Ionization energy
- plutonium: 6.03 eV
- americium: 5.97 eV
- Cm: 5.99 eV
- Bk: 6.20 eV
- Cf: 6.28 eV
- Es: 6.37 eV
- No: 6.63 eV
- Lr: 4.96 eV